Calculated properties

cubic perovskite europium(II) titanate / r²SCANh / B$_{0}$: 201 GPa [experimental value: bulk modulus 180.9 GPa (cubic perovskite, powder, 300 K, high-pressure x-ray diffraction)]
BaRu2SiP (I4mm) / hybrid DFT (HSE06) / DOS within ~0.2 eV of E$_{F}$: 0.304 states/eV per atom